First-principles data

[r2SCAN + SOC] BaAg₂SnSe₂S₂ in C2, #5, mobile electrons (remark: The undoped crystal's own electrons and holes change the coefficient by 10 μV/K or more up to 10¹⁸ per cm³ at 900 K, and the second set's often at heavier doping and lower temperature too. Those values hang on the gap, and on giving electrons and holes the same relaxation time. r2SCAN usually makes a gap too narrow. HSE06 gives these bands a gap of 1.10 eV): Seebeck coefficient at 900 K (doping 1e+18 per cm³) = -258 μV/K, Seebeck coefficient at 900 K (doping 1e+19 per cm³) = -304 μV/K, Seebeck coefficient at 900 K (doping 1e+20 per cm³) = -147 μV/K, Seebeck coefficient at 900 K (doping 1e+21 per cm³) = -73 μV/K
[AM05] Fe₂CoNiGe₈ in Immm, #71, +0.8% biaxial strain in the (010) plane: density of states within about 0.4 eV of the Fermi level = 0.407 states/eV per atom, spin polarisation near the Fermi level = 17.67 %, largest spin moment on one atom = 0.637 μB
[r2SCAN+D3(BJ)+SOC] Ag₂HgGeTe₄ in I-4, #82, +1.5% biaxial strain in the (001) plane: energy relative to the unstrained cell = 1.552 meV/atom, mean in-plane stress, positive in tension = 0.521 GPa
[r2SCAN+rVV10] Mg₂Ga₂Se₅ in P-3m1, #164: energy of formation = -1.04 eV/atom
[GGA-PBEsol] MnAl₆Sn₂ in P-62m, #189: calculated band gap = 0.00 eV
[r²SCAN] Ca₄HfN₄ in P-1, #2, (2-21) slab, terminated by CaN (out of Ca₄HfN₄) over Ca₃HfN₃ (out of Ca₄HfN₄) and Ca₄HfN₄: surface energy = 1.55 J/m2
[r2SCAN+rVV10 with HSE06 band edges] LuN (100) (Fm-3m)/SrTiO₃ (100) (Pm-3m) heterojunction: valence offset (film less substrate) = 1.34 eV, conduction offset (film less substrate) = -0.931 eV
[HSE06 + SOC] Si₀.₆₂₅Ge₀.₃₁₂₅Sn₀.₀₆₂₅/Si₀.₉₆₈₇₅Sn₀.₀₃₁₂₅, (001) orientation, at the in-plane lattice constant of Si₀.₇₅Ge₀.₂₅: electron barrier from the first layer into the second = -0.179 eV, hole barrier from the first layer into the second = 0.373 eV, calculated first layer's gap = 0.788 eV, calculated second layer's gap = 0.982 eV
[HSE] LaCuSe₂ in P2₁/c, #14, N_{Se}, site 4e at 0.09 0.72 0.5: transition level above valence band (0/-1) = 0.02 eV, transition level below conduction band (0/-1) = 1.71 eV
[r²SCAN] Cu₃MgTe₄ in P-43m, #215: mean interband ε2 from 800 to 2500 nm = 19
[r2SCAN+U] perovskite InCrO₃: Neel temperature = 62 K, mean field temperature = 83 K, Curie Weiss temperature = -49 K, magnon bandwidth = 18 meV, fastest magnon speed = 5.0 km/s; vs measured: Néel temperature = 93 K (from susceptibility and heat capacity)
[r²SCAN] Mg3WN4 in Pmn21: mean static permittivity = 8.7, mean polar phonon = 85 meV, mean phonon = 53 meV
[r²SCAN] FrAu3S2 in P-3m1, on the lattice of FrAg3S2: static permittivity = 7.9
[r²SCAN] BaSrCa2Zr2Ti2O12 in R3m: mean electron mass = 1.04 m_e
[HSE] Mg₂C₃ (magnesium sesquicarbide) in Pnnm, #58, +2% biaxial strain in the (001) plane: volume = 12.8 Å³/atom
[r²SCAN] ScRuSbO6 in P42nm: sizes of spin moments (with spin-orbit coupling, Ru) = 1.15 μB
[HSE06 + SOC] BaSrO₂ in P4/mmm, #123, p-type transport: highest power factor over relaxation time (with a coefficient of at least 100 microvolt per K, 300 K) = 11 ×10¹⁰ W/(m K² s)
[r²SCAN] Cu₆Zn₈Ga in R-3, #148: permittivity at 633 nm (ε1) = -12, permittivity at 633 nm (ε2) = 15
[r²SCAN] Bi₂GeTe₄ in R-3m, #166, XPS Ge 3d signal, reference: germanium, in space group 227: binding energy from the valence band top = 29.64 eV, binding energy shift = 0.28 eV, initial state part of the shift = 0.30 eV, screening part of the shift = -0.02 eV
[r2SCAN+rVV10] tantalum niobium zirconium hafnium oxide glass (Ta₀.₅₄Nb₀.₂₁Zr₀.₁₅Hf₀.₁O₂.₃₇₅) (remark: a learned potential made the glass): density = 6.833 g/cm³, Young's modulus = 98.2 GPa, mean coordination of the cations = 5.91, mean bond length = 2.012 Å, formation energy = -3.13 eV/atom
[HISS] Ta₄RuRh₃Ga₂Al₂ in Imm2, #44: volume = 14.9 Å³/atom
[r²SCAN] V₄FeGe₃ in I4/mcm, #140: electrons per atom (filled shells, V 3d) = 4.0, band centre from the Fermi level (filled shells, V 3d) = -1.78 eV, electrons per atom (filled shells, Fe 3d) = 6.7, band centre from the Fermi level (filled shells, Fe 3d) = -3.00 eV, electrons per atom (filled shells, Ge 4s) = 1.4, band centre from the Fermi level (filled shells, Ge 4s) = -9.64 eV
[r2SCAN with HSE06 band edges] Ca6GaN5 in P63/mcm, Mg on Ga's site, in the growth that favours it most (remark: further charges may be stable): formation energy with Fermi level in mid gap = 1.62 eV
[r²SCAN] Pt₁₂ZnGa₃ in P4/mmm, #123: volume = 14.9 Å³/atom
[r²SCAN] VRh₆Ir in P4/mmm, #123: interband ε2 (0.5 eV) = 193, interband ε2 (0.75 eV) = 118, interband ε2 (1 eV) = 76, interband ε2 (1.25 eV) = 63, interband ε2 (1.5 eV) = 60, interband ε2 (2 eV) = 45
[r²SCAN] MgCoIrGa in F-43m: electrons per atom (filled shells, Ga 4p) = 2.7, band centre from the Fermi level (filled shells, Ga 4p) = -3.90 eV
[r2SCAN+U] Sr₂InWO₆ in P2₁/c, #14: Curie temperature = 6.1 K, mean field temperature = 8.0 K, Curie Weiss temperature = 8.0 K, magnon bandwidth = 6.9 meV, spin wave stiffness = 21 meV Å², exchange stiffness = 0.06 pJ/m
[r²SCAN] Sc2NiRh in Fm-3m: permittivity at 633 nm (ε1) = -3.2, permittivity at 633 nm (ε2) = 8.4
[HSE06 + SOC] In₀.₄₃₇₅Ga₀.₅₆₂₅As/In₀.₈₇₅Al₀.₁₂₅As₀.₆₈₇₅P₀.₃₁₂₅, (110) orientation, at the in-plane lattice constant of InP: electron barrier from the first layer into the second = 0.211 eV, hole barrier from the first layer into the second = 0.099 eV, calculated first layer's gap = 0.601 eV, calculated second layer's gap = 0.912 eV
[r²SCAN] LaPd₅InP₂ in P4/mmm, #123: electrons per atom (filled shells, In 5s) = 1.2, band centre from the Fermi level (filled shells, In 5s) = -6.27 eV, electrons per atom (filled shells, In 5p) = 2.0, band centre from the Fermi level (filled shells, In 5p) = -3.65 eV, electrons per atom (filled shells, P 3p) = 3.5, band centre from the Fermi level (filled shells, P 3p) = -4.70 eV
[r2SCAN+U shifted to the HSE06 gap] FeV₅O₁₂ in P1, #1: refractive index at long wavelengths = 2.78, electronic permittivity = 7.74, refractive index at 589 nm = 1.85, birefringence at long wavelengths = 0.638, birefringence at 589 nm = 0.303, onset of direct absorption at 1 per μm = 0.92 eV
[r²SCAN] Ag₂AlBSe₄ in I-4, #82: static permittivity = 9.4